First-principles data

Compound  Symmetry  System  Method  Remark  Result  experiment
intermetallic Sr$_2$IrPt$_3$Ga$_4$  P-4m2, tetragonal  -  r2SCAN  -  imaginary part of the dielectric constant due to interband transitions at 3 eV 7.6; imaginary part of the dielectric constant due to interband transitions at 5 eV 4.8  -
Ta3Mn4Al  P4/mmm  -  r2SCAN  -  average partial charge on tantalum by Bader partitioning 0.62 e; average partial charge on manganese by Bader partitioning -0.56 e; average partial charge on aluminum by Bader partitioning 0.36 e  -
Al1 Fe2 Ga1 Ir2 Zr2  P-4m2, tetragonal  -  r2SCAN  -  volume dependence of the magnetic moment, ∂ln m/∂ln V 1.01; bulk modulus 171 GPa  -
Nb2AlC MAX phase  P63/mmc  -  r2SCAN  -  electron-phonon resistivity at 300 K 16.2 micro-ohm cm  resistivity = 29 μΩ cm (300 K)
Cu2Al2TeS3  C2  N on Te's site  r2SCAN with HSE06 band edges  further charges may be stable  ZPL (e⁻ capture at q = 0) 1.85 eV; lattice reorganization energy λ (e⁻ capture, initial q = 0) 0.16 eV; avg. phonon energy (e⁻ capture at q = 0) 53 meV; HR factor S, lower limit (e⁻ capture, charge state 0) 2.9; classical barrier height E$_b$ for radiationless electron capture at defect charge 0 4.58 eV; peak emission energy E$_{em}$ for electron capture at charge 0 (if radiative) 1.69 eV  -
Cr1 O7 P2  P2$_1$/c, monoclinic  -  r2SCAN+U shifted to the HSE06 gap  -  principal refractive index at 589 nm (30° from a) 2.08; b-axis refractive index at 589 nm 2.37; RI at 589 nm (50° from the c axis) 2.79  -
In (001)/WS$_2$ monolayer junction  -  -  r2SCAN+rVV10  -  unrelaxed work of adhesion 0.377 J/m²; height of the monolayer above the substrate surface 3.23 Å; work function Φ of the contact 4.07 eV; vacuum level shift on adding the 2D layer 0.274 eV  -
strontium iridium copper germanide SrIrCuGe$_2$  I-4m2, tetragonal  -  r2SCAN  -  imaginary part of the dielectric constant due to interband transitions at 0.5 eV 45; imaginary part of the dielectric constant due to interband transitions at 0.75 eV 36; imaginary part of the dielectric constant due to interband transitions at 1 eV 23; imaginary part of the dielectric constant due to interband transitions at 1.25 eV 16; imaginary part of the dielectric constant due to interband transitions at 1.5 eV 9.1; imaginary part of the dielectric constant due to interband transitions at 2 eV 4.8  -
barium strontium arsenide BaSr$_5$As$_4$  C2/m, monoclinic  -  r2SCAN+rVV10  -  E above hull 74 meV per atom; cohesive energy per atom 3.70 eV per atom; ρ 4.37 g/cm^3  -
Sc4Ru3Au  P4/mmm  -  r2SCAN  -  shear modulus 59.4 GPa; modulus of elasticity in tension 157 GPa; Poisson's coefficient ν 0.32; ρ 8.35 g/cm^3; bulk modulus 144 GPa; universal anisotropy factor A$_U$ 0.02  -
yttrium tungsten oxide Y$_6$WO$_{12}$  R-3, rhombohedral  +2% uniaxial strain along [0001]  TASK  -  directionally averaged hole effective mass (harmonic mean) 2.234 m_0  -
Cl6 Co1 Sb1 Tl1  P312, trigonal  -  r2SCAN+U+rVV10  -  m$_h$* (ab plane) 3.0 m_0; effective mass of holes in the c direction 1.7 m_0  -